Compound & Space group & Method & Result & lab value \\
\hline
RhPd8 & I4/mmm & r2SCAN & shear modulus G 69.3 GPa; tensile modulus 185 GPa; Poisson's coefficient ν 0.34; calculated density 11.8 g/cm3; incompressibility K 190 GPa; universal anisotropy factor AU 0.67 & - \\
Sc4Cu2ZnAl & R-3m & r2SCAN & shear modulus G 42.5 GPa; tensile modulus 110 GPa; Poisson's coefficient ν 0.29; calculated density 4.59 g/cm3; incompressibility K 87.9 GPa; universal anisotropy factor AU 1.4 & - \\
zinc bichromate (ZnCr2O7) & P2_1, no. 4 & r2SCAN & shear modulus G 10.3 GPa; tensile modulus 25.1 GPa; Poisson's coefficient ν 0.22; calculated density 2.92 g/cm3; incompressibility K 11.0 GPa; universal anisotropy factor AU 2.6 & - \\
intermetallic NbNi2Rh & Pmmn, no. 59 & r2SCAN & shear modulus G 94.9 GPa; tensile modulus 252 GPa; Poisson's coefficient ν 0.33; calculated density 10.1 g/cm3; incompressibility K 242 GPa; universal anisotropy factor AU 0.11 & - \\
C8H18BBr2NO2 & P-1 & r2SCAN+rVV10 & shear modulus G 5.2 GPa; tensile modulus 13.3 GPa; Poisson's coefficient ν 0.27; calculated density 1.79 g/cm3; incompressibility K 9.4 GPa; universal anisotropy factor AU 1.4 & - \\
Sr9O7 & R-3m & PBEsol & shear modulus G 21 GPa; tensile modulus 56 GPa & - \\
Be7Al2SiB2O15 & R3m & r2SCAN & shear modulus G 117 GPa; tensile modulus 294 GPa & - \\
platinum iridium telluride PtIrTe4 & P2/m, no. 10 & r2SCAN+rVV10 & shear modulus G 36.1 GPa; tensile modulus 90.5 GPa; Poisson's coefficient ν 0.25; calculated density 10.1 g/cm3; incompressibility K 53.6 GPa; universal anisotropy factor AU 1.3 & - \\
intermetallic WMn4Al3 & P4/mmm, no. 123 & r2SCAN & shear modulus G 103 GPa; tensile modulus 251 GPa; Poisson's coefficient ν 0.21; calculated density 7.61 g/cm3; incompressibility K 143 GPa; universal anisotropy factor AU 0.53 & - \\
hcp europium & - & r2SCAN & shear modulus G 6.7 GPa; tensile modulus 17.4 GPa; Poisson's coefficient ν 0.29; calculated density 5.91 g/cm3; universal anisotropy factor AU 3.3 & Eu (Im-3m): shear modulus 7.8 GPa, Young's modulus 18.2 GPa (CRC handbook value), Poisson's ratio 0.17; Eu (bcc, Im-3m): density 5.24 g/cm³ (298 K) \\
intermetallic CrNi6Rh & Fmmm, no. 69 & r2SCAN & shear modulus G 99.5 GPa; tensile modulus 256 GPa; Poisson's coefficient ν 0.29; calculated density 9.30 g/cm3; incompressibility K 199 GPa; universal anisotropy factor AU 0.88 & - \\
intermetallic Ba4Zn4Sn19 & I-43m, no. 217 & r2SCAN+rVV10 & shear modulus G 25 GPa; tensile modulus 63 GPa & - \\
intermetallic Mg3Rh4Sn & P4/mmm, no. 123 & r2SCAN & shear modulus G 82.0 GPa; tensile modulus 207 GPa; Poisson's coefficient ν 0.26; calculated density 8.29 g/cm3; incompressibility K 146 GPa; universal anisotropy factor AU 0.10 & - \\
La4As2I3 & P-3m1, no. 164 & r2SCAN+rVV10 & shear modulus G 16 GPa; tensile modulus 40 GPa & - \\
yttrium gold germanide Y2Au3Ge & Pmm2, no. 25 & r2SCAN & shear modulus G 37.7 GPa; tensile modulus 101 GPa; Poisson's coefficient ν 0.34; calculated density 11 g/cm3; incompressibility K 94.4 GPa; universal anisotropy factor AU 0.54 & - \\
Zr4BN & Imma, no. 74 & r2SCAN & shear modulus G 63.4 GPa; tensile modulus 163 GPa; Poisson's coefficient ν 0.28; calculated density 6.12 g/cm3; incompressibility K 125 GPa; universal anisotropy factor AU 1.4 & - \\
magnesium mercury oxide Mg4HgO5 & C2/m, no. 12 & r2SCAN & shear modulus G 74 GPa; tensile modulus 191 GPa & - \\
Ta5WRu4 & P4/mmm & r2SCAN & shear modulus G 76.0 GPa; tensile modulus 208 GPa; Poisson's coefficient ν 0.37; calculated density 15.5 g/cm3; incompressibility K 262 GPa; universal anisotropy factor AU 0.66 & - \\
intermetallic BaBi3 & Pm-3m, no. 221 & r2SCAN+rVV10 & shear modulus G 18.0 GPa; tensile modulus 47.7 GPa; Poisson's coefficient ν 0.32; calculated density 9.52 g/cm3; incompressibility K 45.1 GPa; universal anisotropy factor AU 0.57 & - \\
intermetallic Y3RuRh2 & Cmmm, no. 65 & r2SCAN & shear modulus G 47.2 GPa; tensile modulus 125 GPa; Poisson's coefficient ν 0.32; calculated density 8.03 g/cm3; incompressibility K 118 GPa; universal anisotropy factor AU 0.20 & - \\
indium molybdenum oxide In3MoO7 & P2_1, no. 4 & r2SCAN+U & shear modulus G 71.2 GPa; tensile modulus 186 GPa; Poisson's coefficient ν 0.31; calculated density 6.87 g/cm3; incompressibility K 157 GPa; universal anisotropy factor AU 0.34 & - \\
intermetallic Y2CuSn & Amm2, no. 38 & r2SCAN & shear modulus G 41.8 GPa; tensile modulus 105 GPa; Poisson's coefficient ν 0.25; calculated density 5.96 g/cm3; incompressibility K 70.1 GPa; universal anisotropy factor AU 0.45 & - \\
rhodium orthovanadate (RhVO4) & Cmcm, no. 63 & r2SCAN & shear modulus G 55.8 GPa; tensile modulus 143 GPa; Poisson's coefficient ν 0.28; calculated density 5.02 g/cm3; incompressibility K 101 GPa; universal anisotropy factor AU 0.48 & - \\
intermetallic Sc2Fe3Ru & P6_3/mmc, no. 194 & PBEsol & shear modulus G 65 GPa; tensile modulus 173 GPa & - \\
MgP8N14 & Cmcm & r2SCAN & shear modulus G 93.2 GPa; tensile modulus 224 GPa; Poisson's coefficient ν 0.20; calculated density 3.16 g/cm3; incompressibility K 124 GPa; universal anisotropy factor AU 0.57 & - \\
titanium tungsten carbide TiWC2 & I4_1/amd, no. 141 & r2SCAN & shear modulus G 226 GPa; tensile modulus 553 GPa & - \\
ScTa2C3 & R3m & r2SCAN & shear modulus G 161 GPa; tensile modulus 401 GPa & - \\
Ga2Al2As2O9 & Pbam, no. 55 & r2SCAN & shear modulus G 70.8 GPa; tensile modulus 176 GPa; Poisson's coefficient ν 0.25; calculated density 4.64 g/cm3; incompressibility K 114 GPa; universal anisotropy factor AU 0.54 & - \\
germanium(II) sulfide (GeS) & P3m1, no. 156 & r2SCAN+rVV10 & shear modulus G 17.0 GPa; tensile modulus 41.9 GPa; Poisson's coefficient ν 0.23; calculated density 3.66 g/cm3; incompressibility K 19.1 GPa; universal anisotropy factor AU 3.6 & GeS (alpha-SnS type, Pnma): bulk modulus 40.7 GPa; GeS (amorphous): density 3.31 g/cm³ (red-brown form, specific gravity) \\
yttrium ruthenium copper carbide Y2RuCuC & P4/mmm, no. 123 & r2SCAN & shear modulus G 59.3 GPa; tensile modulus 152 GPa; Poisson's coefficient ν 0.28; calculated density 6.30 g/cm3; incompressibility K 113 GPa; universal anisotropy factor AU 2.3 & - \\
Ti5Ta4W2 & P-1 & r2SCAN & shear modulus G 42.7 GPa; tensile modulus 118 GPa; Poisson's coefficient ν 0.38; calculated density 11.7 g/cm3; incompressibility K 159 GPa; universal anisotropy factor AU 0.27 & - \\
intermetallic Rh4Ir3Zn & C2/m, no. 12 & r2SCAN & shear modulus G 155 GPa; tensile modulus 395 GPa; Poisson's coefficient ν 0.27; calculated density 15.8 g/cm3; incompressibility K 290 GPa; universal anisotropy factor AU 0.32 & - \\